formula, space group, case, theory, remark, result, observed
L10 VPt, -, (001) in-plane biaxial strain of +2%, r2SCAN-L, -, average volume per atom 14.6 Å3/atom, unstrained VPt (P4/mmm): volume = 14.08 Å³/atom (diffraction)
YMgAg, #189, -, r2SCAN, -, electron-phonon resistivity at 300 K 35.0 micro-ohm cm, -
Fe67Ti19Zr14 metallic glass, -, -, r2SCAN, a learned potential made the glass; some cells are partly ordered, harmonic specific heat at 500 K 0.410 kJ/(kg K); harmonic specific heat at 600 K 0.413 kJ/(kg K), -
Y4SnGeN2, P-6m2, -, r2SCAN, -, electric field gradient (EFG) Vzz at nitrogen nuclei 0.12 ×10²¹ V/m²; electric field gradient asymmetry η at the nitrogen nucleus 0.00; magnitude of the N quadrupole coupling constant 0.059 MHz; position of the highest-frequency peak in the nitrogen NQR spectrum 0.044 MHz, -
Cd5SSe4, #160, -, PBEsol, -, average volume per atom 27.4 Å3/atom, -
CaVSiO5, C2/c, -, HSE06, -, theoretical E_gap 2.41 eV, -
YAuCu, #107, -, r2SCAN+SOC, -, E_f -0.56 eV/atom, -
NiRh2Zn, #225, -, r2SCAN, -, largest atomic magnetic moment 1.16 μB; saturation magnetization 0.51 T; absolute DOS spin polarization at EF 17 %; E(lowest non-FM order) − E(FM) 47.9 meV per magnetic atom, -
Li2MgSbH, #123, -, HSE06, -, theoretical E_gap 0.00 eV, -
HfTi2NbN4, #10, -, r2SCAN, -, electric field gradient (EFG) Vzz at hafnium nuclei -3.45 ×10²¹ V/m²; electric field gradient asymmetry η at the hafnium nucleus 0.84; magnitude of the Hf quadrupole coupling constant 281 MHz; position of the highest-frequency peak in the hafnium NQR spectrum 55.7 MHz; electric field gradient (EFG) Vzz at niobium nuclei 1.00 ×10²¹ V/m²; electric field gradient asymmetry η at the niobium nucleus 0.52, -
SrCaZnP2, #36, "phosphorus vacancy (V_P), site at 0 0.42 0.8, multiplicity 4, Wyckoff letter a", r2SCAN with HSE06 band edges, further charges may be stable, no. of unpaired electrons for defect charge +2 1; no. of unpaired electrons for defect charge +1 0.00, -
Ir2RhPt, #119, -, SevenNet-0 (machine-learned potential), -, lowest optical-branch frequency at the BZ center (negative for an imaginary mode) 66.20 1/cm, -